LuB2C [Pbam]
functional: r2SCAN meta-GGA
a-axis lattice constant: 6.665 angstrom
b-axis length: 6.770 angstrom
unit-cell parameter c: 3.574 angstrom
experiment: a = 6.743 Å (single-crystal and powder X-ray diffraction, on the paper's own axes)

TiSe$_2$ [R$\bar{3}$m]
functional: r2SCAN+rVV10
a-axis lattice constant: 3.544 angstrom
unit-cell parameter c: 37.09 angstrom
density ρ: 5.081 g/cm3
avg. NN distance r$_{NN}$: 2.551 angstrom
minimum nearest-neighbour distance for Ti: 2.550 angstrom
experiment: TiSe2 (hexagonal, P-3m1): density = 5.26 g/cm³

BaSb3 [P21/c], at 2 GPa
functional: r2SCAN meta-GGA
a-axis lattice constant: 7.013 angstrom
b-axis length: 8.070 angstrom
unit-cell parameter c: 10.19 angstrom
density ρ: 5.985 g/cm3
avg. NN distance r$_{NN}$: 3.002 angstrom
minimum first-shell coordination distance d$_{min}$ of Ba: 3.543 angstrom

TiVCr$_2$N$_4$ [Pmmm], at 4 GPa
functional: r2SCAN meta-GGA
a-axis lattice constant: 2.947 angstrom
b-axis length: 4.177 angstrom
unit-cell parameter c: 5.899 angstrom
density ρ: 5.919 g/cm3
avg. NN distance r$_{NN}$: 2.080 angstrom
minimum first-shell coordination distance d$_{min}$ of N: 2.072 angstrom

In2SnBi2 [C2/m], +0.5% biaxial strain in the (100) plane
functional: r2SCAN meta-GGA
a-axis lattice constant: 9.109 angstrom
b-axis length: 5.966 angstrom
unit-cell parameter c: 11.61 angstrom
density ρ: 8.533 g/cm3
avg. NN distance r$_{NN}$: 3.182 angstrom
minimum first-shell coordination distance d$_{min}$ of Sn: 3.105 angstrom

ZnAl$_3$ [I4/mmm]
functional: DFT (PBEsol)
a-axis lattice constant: 3.959 angstrom
unit-cell parameter c: 8.067 angstrom
density ρ: 3.844 g/cm3
avg. NN distance r$_{NN}$: 2.799 angstrom

SrO$_6$Cl$_2$ [Fdd2]
functional: r2SCAN meta-GGA
a-axis lattice constant: 11.50 angstrom
b-axis length: 12.60 angstrom
unit-cell parameter c: 7.453 angstrom

KSnFI2 [P21/m], -1.5% biaxial strain in the (001) plane
functional: r2SCAN+D3(BJ)
a-axis lattice constant: 8.141 angstrom
b-axis length: 4.420 angstrom
unit-cell parameter c: 9.305 angstrom
density ρ: 4.572 g/cm3
avg. NN distance r$_{NN}$: 2.634 angstrom
minimum first-shell coordination distance d$_{min}$ of I: 3.123 angstrom